crystal & symmetry & case & functional & remark & result & measured \\
\hline
Cs$_{2}$NaLuI$_{6}$ & Fm$\bar{3}$m, cubic & - & r2SCAN + SOC & - & spin splitting of the valence band 0.00 meV; spin-splitting coefficient α$_{VB}$ 0.00 eV Å; spin splitting of the conduction band 0.00 meV; spin-splitting coefficient α$_{CB}$ 0.00 eV Å & - \\
O$_{71.43}$Ta$_{28.57}$ glass & - & Cr$_{Ta}$, average over sites & r2SCAN meta-GGA & the same calculation in HSE06 failed its lab check; a learned potential made the glass & transition level ε(+/0) measured from the VBM 1.20 eV; transition level ε(0/-) measured from the VBM 1.53 eV; transition level ε(-/2-) measured from the VBM 1.90 eV; transition level ε(2-/3-) measured from the VBM 3.45 eV; transition level ε(0/2-) measured from the VBM 1.71 eV & - \\
YbBr2 & Pnnm & (010) surface, 13.5 Å film & r2SCAN meta-GGA & - & γ$_{surf}$ 0.30 J m⁻² & - \\
BiPtRh2O6 & Cmmm & - & r2SCAN meta-GGA & - & mass density 9.80 g/cm³; E$_{hull}$ (compound itself excluded from the hull) -22 meV atom⁻¹; cohesion energy 4.57 eV per atom; density of states at the Fermi energy 0.36 per eV per atom & - \\
2H-tungsten(IV) telluride & P6$_{3}$/mmc, hexagonal & under 2 GPa & LAK & - & CBM effective mass 0.41 m₀ & - \\
SbO(AsO$_{4}$) & C2/c, monoclinic & at 600 kelvin & r2SCAN meta-GGA & - & phonon frequency at 50% of cumulative κ$_{lat}$ (grain size 100 nm) 75 cm^-1; phonon frequency at 90% of cumulative κ$_{lat}$ (grain size 100 nm) 240 cm^-1 & - \\
PtAuAg2 & R-3m & (11-20) surface, 5.6 Å film & DFT (PBEsol) & - & γ$_{surf}$ 1.51 J m⁻² & - \\
Sr$_{3}$Zn$_{2}$Al$_{3}$ & Cmcm, orthorhombic & - & r2SCAN meta-GGA & - & interband ε$_{2}$ at 3 eV 11; interband ε$_{2}$ at 5 eV 3.7 & - \\
MnFeV$_{4}$O$_{12}$ & C2, monoclinic & - & r2SCAN+U & - & atomic volume 13.8 Å^3/atom & - \\
C6H4ClNO2 & P1 & at 1 GPa & r2SCAN+rVV10 & - & calculated minimum direct energy gap 3.580 eV & - \\
Y$_{2}$Pd$_{2}$Ga$_{3}$ & C2/m, monoclinic & - & r2SCAN meta-GGA & - & CIELAB lightness L* 78; CIELAB a* 3; CIE 1976 b* coordinate 5; CIELAB chroma 5 & - \\
YAgGe$_{2}$ & P2$_{1}$/m, monoclinic & - & r2SCAN meta-GGA & - & Y 4d projected DOS at the Fermi level (states/eV per Y atom) 0.26; Ag 4d projected DOS at the Fermi level (states/eV per Ag atom) 0.041; Ge 4s projected DOS at the Fermi level (states/eV per Ge atom) 0.027; Ge 4p projected DOS at the Fermi level (states/eV per Ge atom) 0.18 & - \\
LiAu$_{3}$Sn$_{4}$ & P6$_{3}$mc, hexagonal & - & r2SCAN meta-GGA & - & incompressibility 72 GPa & - \\
Rb2AgTaTe4 & Fddd & - & r2SCAN+rVV10 & - & energy above the convex hull 0.0 meV atom⁻¹; cohesion energy 3.65 eV per atom; mass density 5.37 g/cm³; spin-orbit-corrected formation energy per atom -0.745 eV per atom & - \\
Y8P3NS4 & R-3m & - & r2SCAN meta-GGA & - & phosphorus electric field gradient (V$_{zz}$) -0.61 ×10²¹ V/m²; asymmetry parameter η of the P EFG tensor 0.05; nitrogen electric field gradient (V$_{zz}$) 0.51 ×10²¹ V/m²; asymmetry parameter η of the N EFG tensor 0.00; absolute value of eQV_zz/h at the nitrogen nucleus 0.253 MHz; highest NQR transition frequency for N 0.189 MHz & - \\
Y$_{2}$PtGeSi & C2/m, monoclinic & - & r2SCAN meta-GGA & - & G-modulus 57.7 GPa; Young's modulus 146 GPa; Poisson's ratio 0.26; mass density 7.73 g/cm³; bulk modulus B 101 GPa; elastic anisotropy index Aᵁ 0.27 & - \\
Ca$_{6}$Sb$_{2}$AsP & P2$_{1}$/c, monoclinic & O$_{Sb}$ & r2SCAN+rVV10 with HSE06 band edges & - & emission bandwidth at 300 K for hole capture by a center of charge 0 0.38 eV & - \\
MgTa$_{4}$Se$_{8}$ & P6$_{3}$/mmc, hexagonal & - & r2SCAN meta-GGA & - & reflectance (λ = 450 nm) 33 %; reflectance (λ = 550 nm) 29 %; reflectance (λ = 633 nm) 30 %; reflectance (λ = 650 nm) 30 % & - \\
TlTcBr$_{6}$ & C2/m, monoclinic & - & HSE06 hybrid DFT & - & calculated single-layer band gap 0.76 eV & - \\
CaIr$_{2}$P$_{2}$ & P3$_{2}$21, trigonal & - & HSE06 hybrid DFT & - & calculated smallest valence-to-conduction band separation at the same k-point 0.75 eV; calculated band gap with SOC 0.59 eV & - \\
V$_2$PrK$_2$RbO$_8$ & No. 164 & - & r2SCAN meta-GGA & - & m*$_{DOS}$ (electrons) 2.5 m₀; effective conduction band density of states (300 K) 9.8e+19 per cm³; ΔE to next CB 0.00 eV; effective mass of holes 4.8 m₀; density of states effective mass of holes 12 m₀; valence-band effective DOS at 300 K 1.1e+21 per cm³ & - \\
KCoIrS3 & P21/m & - & r2SCAN meta-GGA & - & energy above the convex hull 19 meV atom⁻¹; cohesion energy 4.33 eV per atom; mass density 5.27 g/cm³; spin-orbit-corrected formation energy per atom -0.738 eV per atom & - \\
CaCo$_{2}$Ga$_{2}$ & P4/nmm, tetragonal & - & r2SCAN meta-GGA & - & 3d-projected electron count per Co site in the occupied bands 8.0; band center ε_3d − E$_{F}$ of occupied Co states -1.66 eV; 4s-projected electron count per Ga site in the occupied bands 1.3; band center ε_4s − E$_{F}$ of occupied Ga states -6.61 eV; 4p-projected electron count per Ga site in the occupied bands 2.6; band center ε_4p − E$_{F}$ of occupied Ga states -2.67 eV & - \\
CaYPt$_{2}$ & P4/mmm, tetragonal & - & HSE06 hybrid DFT & without LO-TO splitting & highest phonon wavenumber at q = 0 (without LO–TO splitting) 229 cm^-1 & - \\
Ga$_{3}$NAs$_{2}$ & P3m1, trigonal & ε$_{biax}$ = +2.4% in the (10$\bar{1}$0) plane, all other strains zero & DFT (PBEsol) & - & DOS near E$_{F}$ (about ±0.2 eV) 0.106 states/eV per atom; total energy per atom referenced to zero strain 12.58 meV atom⁻¹; average in-plane stress (tensile positive) 4.255 GPa & - \\
KBS$_{2}$O$_{8}$ & P4/ncc, tetragonal & at 300 kelvin & r2SCAN meta-GGA & - & cubic anharmonicity of the forces at classical thermal amplitudes as a percentage of the harmonic term 12; four-phonon share of heat-carrying phonon scattering in per cent 15; coherences' conductivity κ$_{C}$ as a percentage of total lattice thermal conductivity 13 & - \\
CoSbP & P2$_{1}$/c, monoclinic & - & r2SCAN + SOC & The undoped crystal's own electrons and holes change the coefficient by 10 μV/K or more up to 10¹⁸ per cm³ at 300 K, up to 10¹⁹ at 600 K and up to 10²⁰ at 900 K, and the second set's often at heavier doping and lower temperature too. Those values hang on the gap, and on giving electrons and holes the same relaxation time. r2SCAN usually makes a gap too narrow. HSE06 gives these bands a gap of 0.28 eV & undoped electrical conductivity over relaxation time along the best-conducting direction at 300 K 0.11 ×10¹⁸ per Ω m s; undoped electrical conductivity over relaxation time along the best-conducting direction at 600 K 2.0 ×10¹⁸ per Ω m s; undoped electrical conductivity over relaxation time along the best-conducting direction at 900 K 7.0 ×10¹⁸ per Ω m s; intrinsic conductivity per relaxation time σ/τ at 300 K along the second most conductive axis 0.043 ×10¹⁸ per Ω m s; intrinsic conductivity per relaxation time σ/τ at 600 K along the second most conductive axis 0.91 ×10¹⁸ per Ω m s; intrinsic conductivity per relaxation time σ/τ at 900 K along the second most conductive axis 3.4 ×10¹⁸ per Ω m s & - \\
sanmartinite (zinc tungsten oxide) & - & Sm$_{Zn}$ & r2SCAN with HSE06 band edges & further charges may be stable & ZPL position for hole capture by a center of charge 0 3.92 eV; relaxation energy for hole capture in charge state 0 0.69 eV; ⟨ħω⟩ (h⁺ capture, initial q = 0) 81 meV; Huang–Rhys factor (lower bound) for hole capture in the 0 charge state 8.5; classical NMP hole-capture barrier (initial charge state 0) 3.78 eV; PL band maximum ħω_max for radiative capture of a VBM hole in charge state 0 3.23 eV & - \\
Cs2CdTiS4 & Fddd & - & r2SCAN+rVV10 & - & cesium electric field gradient (V$_{zz}$) 7.47 ×10²¹ V/m²; asymmetry parameter η of the Cs EFG tensor 0.75; absolute value of eQV_zz/h at the cesium nucleus 0.619 MHz; highest NQR transition frequency for Cs 0.125 MHz; cadmium electric field gradient (V$_{zz}$) -7.81 ×10²¹ V/m²; asymmetry parameter η of the Cd EFG tensor 0.24 & - \\
NbW & Cmmm, orthorhombic & - & RPBE & +2.92 eV on another face & carbon adsorption energy minus oxygen adsorption energy calculated with the RPBE functional 2.63 eV & - \\
Pb2(PO4)I & P21/c & - & r2SCAN meta-GGA & - & K/G 1.85; longitudinal sound velocity 2.73 km s⁻¹; transverse acoustic velocity 1.53 km s⁻¹; average sound velocity 1.70 km s⁻¹; Debye characteristic temperature 186 K; amorphous limit of the lattice thermal conductivity 0.43 W/(m·K) & - \\
NiTi$_{3}$S$_{6}$ & R$\bar{3}$, rhombohedral & - & r2SCAN meta-GGA & - & atomic volume 17.2 Å^3/atom & volume = 16.95 Å³/atom (diffraction) \\